First-principles data

DFT-r2SCAN gives ScCo6Ga6 in Immm a max. atomic-sphere spin moment m_s of 1.70 Bohr magnetons and an energy difference E_non-AM − E_AM between the most stable non-altermagnetic and altermagnetic orders of -87 meV per magnetic atom. r2SCAN+rVV10 predicts that trigonal mercury protactinium tin iodide (HgPaSnI6) in P-31c, #163 has a max. atomic-sphere spin moment m_s of 1.04 Bohr magnetons. r2SCAN+U gives Cr2SnTeO8 in Cmmm a max. atomic-sphere spin moment m_s of 2.42 Bohr magnetons. r2SCAN+rVV10 gives monoclinic sodium silver osmium bromide (NaAg2OsBr8) in P2/m, #10 a max. atomic-sphere spin moment m_s of 1.32 Bohr magnetons. r2SCAN+U gives LiEuNiF6 in P-31c a max. atomic-sphere spin moment m_s of 5.90 Bohr magnetons and an energy difference E_non-AM − E_AM between the most stable non-altermagnetic and altermagnetic orders of -117 meV per magnetic atom. DFT-r2SCAN predicts that GdHg3 in P63/mmc has a max. atomic-sphere spin moment m_s of 7.20 Bohr magnetons. r2SCAN+U+rVV10 predicts that trigonal iron rhodium iodide (FeRhI6) in P-31m, #162 has a max. atomic-sphere spin moment m_s of 3.84 Bohr magnetons. DFT-r2SCAN predicts that monoclinic silver chromium hafnium sulfide (AgCrHfS4) in P2, #3 has a max. atomic-sphere spin moment m_s of 2.75 Bohr magnetons. r2SCAN+U predicts that orthorhombic cesium uranium tungsten oxide (CsUWO6) in Imma, #74 has a max. atomic-sphere spin moment m_s of 0.90 Bohr magnetons and an energy difference E_non-AM − E_AM between the most stable non-altermagnetic and altermagnetic orders of -0.6 meV per magnetic atom. r2SCAN+rVV10 predicts that Ba2MnS3 in Cmcm has a max. atomic-sphere spin moment m_s of 4.03 Bohr magnetons. When Ba2MnS3 (orthorhombic Pnma) is measured, the ordered moment is 3.38 μB (single crystal, for Mn, 4 K, single-crystal neutron diffraction). DFT-r2SCAN gives tetragonal Sr-Cr-Pt-Ga compound Sr2CrPt4Ga3 in P-4m2, #115 a max. atomic-sphere spin moment m_s of 3.43 Bohr magnetons. DFT-r2SCAN gives orthorhombic Ti-Cu-In compound TiCuIn in Cmcm, #63 a max. atomic-sphere spin moment m_s of 0.53 Bohr magnetons.